DFT results

monoclinic LiHgI3 (C2/m) by DFT (LDA) -> volume 33.8 Å³/atom
monoclinic CoAuF5 (C2/c) by r2SCAN+U -> volume 14.1 Å³/atom
monoclinic ScNi3Si2 (C2/m) by DFT-r2SCAN -> volume 13.0 Å³/atom
Cd6Zn2SSe7 (P3m1), +4.5% biaxial strain in the (0001) plane by DFT-PBEsol -> volume 27.6 Å³/atom
InTi4Se8 (R-3m) by r2SCAN+rVV10 -> volume 23.9 Å³/atom
LaCoZnGa2 (I-4m2) by DFT-HSE06 -> volume 19.5 Å³/atom
V0.5La0.5Pd3 (Pm-3m), random alloy by DFT-r2SCAN -> volume 16.6 Å³/atom
tetragonal La2PdAl10 (I4/mmm) by DFT-r2SCAN -> volume 20.2 Å³/atom
rhombohedral KYO2 (R-3m) by DFT-r2SCAN -> volume 16.0 Å³/atom
rhombohedral Sr5Cr5O14 (R-3m) by r2SCAN+U -> volume 12.6 Å³/atom
orthorhombic Ba2Au4ZnGaIn2 (C222), -1% biaxial strain in the (001) plane by HSE12s -> volume 25.0 Å³/atom
CaNiGeSi (Cmcm) by DFT-r2SCAN -> volume 17.3 Å³/atom
monoclinic Sc3GaSb4Se4Te8 (Pm) by PET-OMAD-S+D3(BJ) (machine-learned potential) -> volume 26.2 Å³/atom
Ca7In3O2 (Cmmm), at 1 GPa by DFT-PBEsol -> volume 22.6 Å³/atom
monoclinic NbPo2 (C2/m) by r2SCAN+rVV10 -> volume 29.1 Å³/atom
tetragonal CoNiHg2 (P4/mmm) by PET-OMat-S (machine-learned potential) (remark: not the ground state) -> volume 15.7 Å³/atom
monoclinic RuO4 (C2/c), +1% biaxial strain in the (001) plane by PET-MAD-S 1.6+D3(BJ) (machine-learned potential) -> volume 15.3 Å³/atom
cubic LiPd2Sn (Fm-3m) by HISS+SOC -> volume 15.5 Å³/atom [experiment: volume 15.36 Å³/atom (diffraction)]
wilkmanite (Ni3Se4) (C2/m) by r2SCAN+rVV10 -> volume 16.7 Å³/atom [experiment: volume 16.79 Å³/atom (diffraction)]
tetragonal HgPbS2 (P-4m2) by DFT (LDA) -> volume 29.4 Å³/atom
tetragonal NaMg2AlS4 (I-42m) by DFT-r2SCAN -> volume 22.7 Å³/atom
monoclinic K3AcPu2O9 (C2) by r2SCAN+U -> volume 16.9 Å³/atom
hexagonal Ti11Hg2Pb2B16 (P-6m2) by DFT-r2SCAN -> volume 11.4 Å³/atom
tetragonal Ba2MgAu4Ge3 (P-4m2) by DFT-r2SCAN -> volume 23.1 Å³/atom
hexagonal WSi2 (P63/mmc) by r2SCAN+D4 -> volume 15.4 Å³/atom [experiment: WSi2 (I4/mmm): volume 13.48 Å³/atom (diffraction)]
tetragonal Sc2ZrIn (P4/mmm) by DFT-r2SCAN -> volume 23.0 Å³/atom
monoclinic CsKOsBr6 (C2) by r2SCAN+rVV10 -> volume 38.4 Å³/atom
orthorhombic Rb2Au2SeS3 (Amm2) by DFT-PBEsol -> volume 26.8 Å³/atom
AlW2Ti (Imm2) by DFT-PBEsol -> volume 15.6 Å³/atom
trigonal RhRuF6 (P312) by DFT-r2SCAN -> volume 11.6 Å³/atom
chalcopyrite AgGaSe2, at 1.5 GPa by DFT-r2SCAN -> volume 24.3 Å³/atom [experiment: AgGaSe2 (I-42d) at ambient pressure: volume 24.42 Å³/atom (diffraction)]
triclinic C12H26Br2CaN6O8 (P-1) by r2SCAN+rVV10 -> volume 9.7 Å³/atom [experiment: volume 10.20 Å³/atom (295 K, diffraction)]